Computed values

compound & symmetry & system & functional & remark & result & experiment \\
\hline
GaSbTe3 & P21/m & - & HSE06 hybrid DFT & - & theoretical band gap 0.5 eV & - \\
Mg$_{2}$Zn$_{3}$S$_{4}$Se & Cm & neutral Zn vacancy defect (Vac$_{Zn}$) (next to 4 S), 30-atom cell & optB88-vdW & doubtful: the moment doesn't fit the electron count, so bands are partly filled on this k-mesh & net spin moment of the cell 1.489 μB; largest spin moment on one atom 0.209 μB & - \\
BiInS$_{3}$ & Ama2 & - & HSE06 hybrid DFT & - & theoretical band gap 1.9 eV & BiInS3 (Pnma): band gap 1.3 eV (film, 500 nm, optical absorption) \\
Cs$_{4}$MnAs$_{2}$S$_{8}$ & P$\bar{1}$ & - & r²SCAN+rVV10 & - & Curie Weiss temperature -27 K & - \\
Hf$_{2}$CrIr & P4/mmm & - & PBEsol+SOC & - & density of states within about 0.4 eV of the Fermi level 0.801 states/eV per atom; largest spin moment on one atom 1.163 μB; largest orbital moment on one atom, in size 0.046 μB & - \\
La$_{2}$PtZn$_{3}$Al$_{4}$ & P$\bar{4}$m2 & - & r2SCAN meta-GGA & - & resistivity times mean free path along worst axis 18.7 ×10⁻¹⁶ Ω m² & - \\
Ag$_{3}$MnSc$_{3}$S$_{8}$ & R$\bar{3}$m & - & r2SCAN meta-GGA & - & shear modulus 14.7 GPa; Young's modulus 41.3 GPa; Poisson ratio 0.40; density 4.23 g/cm³; hydrostatic bulk modulus 68.2 GPa; universal anisotropy index 13 & - \\
Li2AgPaSe4 & P2/m & - & r2SCAN meta-GGA & - & electron mass (along b) 5.0 m_e; electron mass (along [101]) 8.6 m_e & - \\
Cd$_{x}$Mg$_{1-x}$Se (x = 0.371) & F$\bar{4}$3m & random alloy & r²SCAN+rVV10 & - & volume 27 Å³/atom & - \\
Ba$_{2}$SrPd$_{6}$Sn$_{3}$ & C2/m & - & DFT (PBEsol) & - & density of states within about 0.4 eV of the Fermi level 0.552 states/eV per atom; shear modulus (Hill average) 25.38 GPa; Young's modulus (Hill average) 66.79 GPa; highest zone-centre vibration of the computed cell 196.9 cm⁻¹; energy of mixing from BaPd2Sn and SrPd2Sn in the R-3m structure 2.785 meV/atom; Poisson's ratio (Hill average) 0.316 & - \\
H3BOF4 & P-1 & at 6 GPa & r²SCAN+D3(BJ) & - & lattice constant a 4.039 Å; lattice constant b 5.766 Å; lattice constant c 5.928 Å; density 2.631 g/cm³; mean distance to the nearest neighbour 1.213 Å; shortest distance from F to its first shell of neighbours 1.365 Å & H3BOF4 (P-1): a = 4.758, b = 6.047, c = 6.352 Å (on the paper's own axes) \\
RhSn$_{2}$/Si(110) metal-semiconductor junction & - & - & r2SCAN meta-GGA & - & interface energy 0.59 J/m² & - \\
SrCrN$_{2}$ & P2$_{1}$/c & - & r²SCAN shifted to the HSE06 gap & - & refractive index at long wavelengths 3.54; electronic permittivity 12.5; birefringence at long wavelengths 2.113; birefringence at 589 nm 2.467; onset of direct absorption at 1 per μm 1.29 eV & - \\
CuAu-ordered GaAlN2 & P-4m2 & at 4 GPa & r2SCAN meta-GGA & - & hole mass (harmonic mean over directions) 0.559 m_e & - \\
LuMn4Al8 & I4/mmm & - & r2SCAN meta-GGA & - & field gradient Vzz (Lu) 4.17 ×10²¹ V/m²; field gradient's asymmetry (Lu) 0.00; quadrupole coupling size (Lu) 352 MHz; highest NQR line (Lu) 75.4 MHz; field gradient Vzz (Mn) -3.18 ×10²¹ V/m²; field gradient's asymmetry (Mn) 0.29 & - \\
TiTaN & P4/mmm & - & r2SCAN meta-GGA & - & plasma frequency 4.14 eV; rms Fermi velocity 5.08 ×10⁵ m/s; resistivity times mean free path 15.4 ×10⁻¹⁶ Ω m²; lowest plasma frequency 3.75 eV; highest plasma frequency 4.33 eV; resistivity times mean free path along best axis 14.9 ×10⁻¹⁶ Ω m² & - \\
C8H5CuN2O2 & P21/c & - & r²SCAN+rVV10 & - & formation energy -0.2 eV/atom & - \\
NbRu7 & P-6m2 & - & SevenNet-0 (machine-learned potential) & - & lowest optical phonon at the zone centre (negative if imaginary) -34.45 cm⁻¹ & - \\
MnAlO$_{4}$ & I4$_{1}$md & - & r²SCAN+U & - & resistivity times mean free path along worst axis 76.0 ×10⁻¹⁶ Ω m²; spin polarisation of current 100 % & - \\
Sc$_{5}$HfIn$_{2}$ & Pbam & - & r2SCAN meta-GGA & - & states at the Fermi level per eV per atom of its element (Sc 3d) 0.75; states at the Fermi level per eV per atom of its element (Hf 5d) 0.73; states at the Fermi level per eV per atom of its element (In 5s) 0.010; states at the Fermi level per eV per atom of its element (In 5p) 0.27 & - \\
C$_{13}$H$_{11}$AgClN$_{3}$ & P$\bar{1}$ & - & r²SCAN+rVV10 shifted to the HSE06 gap & - & refractive index at long wavelengths 1.89; electronic permittivity 3.58; refractive index at 589 nm 1.97; birefringence at long wavelengths 0.446; birefringence at 589 nm 0.524; Abbe number 13 & - \\
VIr$_{2}$Zn$_{2}$ & Cmmm & - & r2SCAN meta-GGA & - & largest spin moment within a sphere 0.60 μB & - \\
CsReCl$_{6}$ & - & (11-20) film, about 14 Å thick (on the ordered crystal's own axes) & r2SCAN meta-GGA & - & theoretical band gap 0.0 eV & - \\
tetragonal BaHI(001)/cubic RaF$_{2}$(110) & - & - & r²SCAN+rVV10 with HSE06 band edges & - & valence offset (film less substrate) 1.61 eV; conduction offset (film less substrate) -2.70 eV & - \\
Ac$_{2}$AuP$_{2}$O & C2/m & - & r2SCAN meta-GGA & - & volume 23 Å³/atom & - \\
La$_{3}$Ni$_{4}$Si$_{2}$ & C2/m & - & r2SCAN meta-GGA & - & states at the Fermi level per eV per atom of its element (La 5d) 0.78; states at the Fermi level per eV per atom of its element (La 4f) 0.094; states at the Fermi level per eV per atom of its element (Ni 3d) 0.60; states at the Fermi level per eV per atom of its element (Si 3p) 0.58 & - \\
Mo$_{17}$O$_{47}$ & P1 & - & r²SCAN+U & - & volume 14 Å³/atom & - \\
U$_{3}$Ni$_{4}$Si$_{4}$ & Immm & - & r2SCAN meta-GGA & - & electrons per atom (filled shells, U 6d) 2.9; band centre from the Fermi level (filled shells, U 6d) -2.93 eV; electrons per atom (filled shells, U 5f) 2.8; band centre from the Fermi level (filled shells, U 5f) -0.70 eV; electrons per atom (filled shells, Ni 3d) 8.8; band centre from the Fermi level (filled shells, Ni 3d) -2.40 eV & - \\
(100) SnV$_{4}$O$_{12}$ surface & C2 & terminated by 2 O (out of 3 O) over O, O, V, V, O (out of 3 O) and O & r2SCAN meta-GGA & - & filled surface states above valence top 0.83 eV; tensile surface stress averaged over directions 0.3 N/m & - \\
Sc6BSe5 & C2/m & - & r2SCAN meta-GGA & - & wavelength (dip in reflectance) 420 nm; reflectance (dip in reflectance) 23 % & - \\
CrVO3 & P1 & - & r²SCAN+U shifted to the HSE06 gap & - & theoretical onset above band gap 0.01 eV; onset of direct absorption at 10 per μm 2.86 eV; direct absorption at 589 nm 0.00 per μm; efficiency of an ideal solar cell 0.5 μm thick by direct absorption 11.3 % & - \\
AlGaO$_{3}$ & R3c & - & DFT (PBEsol) & - & volume 9 Å³/atom & - \\